Calculated properties

compound	symmetry	system	theory	remark	result	lab value
β-In2S3	-	neutral missing S atom (V(S)), Wyck. 16h, x/a = 0, y/b = 0.01, z/c = 0.75, S-rich chemical potentials	r2SCAN	-	defect formation energy (no ionic relaxation) 3.18 eV; change in total magnetic moment 0.0 μ_B	-
AlZn5Ti2	Pbam	-	r2SCAN	metallic, and in good metals electrons carry most of the heat	bulk-to-shear modulus ratio 1.63; v_l 5.73 km s⁻¹; transverse elastic wave velocity v_t 3.33 km s⁻¹; average elastic wave velocity v_m 3.69 km s⁻¹; T_D 449 K; minimum phonon thermal conductivity 1.2 W/m-K	-
Zn2RhNb	Pmmn	-	r2SCAN	-	plasma frequency 3.05 eV; root-mean-square Fermi velocity 4.50 ×10⁵ m/s; resistivity–mean free path product (ρλ) 24.9 ×10⁻¹⁶ Ω m²; minimum plasma frequency 2.58 eV; Drude plasma energy (maximum over directions) 3.73 eV; ρλ along the most favorable axis 16.8 ×10⁻¹⁶ Ω m²	-
Rb2Te	P6_3/mmc	-	r²SCAN+rVV10	-	hull distance 10 meV/atom; cohesive energy 2.58 eV atom⁻¹; crystal density 4.00 g/cm³; spin-orbit-corrected formation energy per atom -1.183 eV atom⁻¹	Rb2Te (phase not stated): density = 3.62 g/cm³ (pycnometric)
CuRh3Y2	R-3m	Cu-site Ni (Ni(Cu)), substituted fraction x = 1/4	optB88-vdW	-	density of states within about 0.4 eV of the Fermi energy 0.744 states/eV per atom	-
Ir4La2SbAs3	P-4m2	-	r2SCAN	-	main component V_zz of the EFG tensor at La 3.93 ×10²¹ V/m²; La-site field-gradient asymmetry parameter 0.60; modulus of the lanthanum nuclear quadrupole coupling e²Qq/h 19.6 MHz; highest La NQR frequency 4.04 MHz; main component V_zz of the EFG tensor at Sb -13.8 ×10²¹ V/m²; Sb-site field-gradient asymmetry parameter 0.00	-
Ba2In2O5	Ima2	+1% uniaxial strain along [010]	r2SCAN	-	mean atomic volume 17.1 Å³ per atom	unstrained Ba2In2O5 (Ima2): volume = 16.97 Å³/atom (diffraction)
Ba2H2Po	I4/mmm	-	r²SCAN+rVV10	-	Ba–H nearest-neighbor distance 2.66 Å; Ba–Po nearest-neighbor distance 3.73 Å	-
GdFe4Al8	I4/mmm	-	r2SCAN	-	crystal density 5.19 g/cm³; E_compound − E_competing phases -28 meV/atom; cohesive energy 4.33 eV atom⁻¹; D(E_F) 0.46 per eV per atom	-
Cu2BS3	Cmc2_1	-	r2SCAN	-	real relative permittivity (n² − k²) at 633 nm 2.6; Im(ε) at 633 nm 0.71	-
Mn12Nd	I-4m2	-	r2SCAN	-	interband ε_2 at 0.5 eV 35; interband ε_2 at 0.75 eV 43; interband ε_2 at 1 eV 34; interband ε_2 at 1.25 eV 31; interband ε_2 at 1.5 eV 26; interband ε_2 at 2 eV 18	-
Au4Cu2Y3	C2/m	-	r2SCAN	-	average QTAIM atomic volume of Y 15.3 Å^3; average QTAIM atomic volume of Cu 16.7 Å^3; average QTAIM atomic volume of Au 26.3 Å^3	-
AlTi2N(20-21) surface	P6_3/mmc	-	r2SCAN	-	E_surf 2.00 J/m^2	-
RhNi4Ti	P6/mmm	-	r2SCAN	-	wavelength at the reflectance minimum 480 nm; reflectance at the local minimum of the reflection spectrum 62 %	-
γ-TeO2	P212121	-	r2SCAN	-	powder SHG coefficient 0.57 pm/V; max. d_SHG (all polarizations parallel) 0.78 pm/V; Miller's rule coefficient Δ 0.013 pm/V	-
amorphous Hf57La43 oxynitride with 28% N	-	-	r²SCAN+rVV10	a learned potential made the glass	optical dielectric constant 5.01; ε_s 24.6	-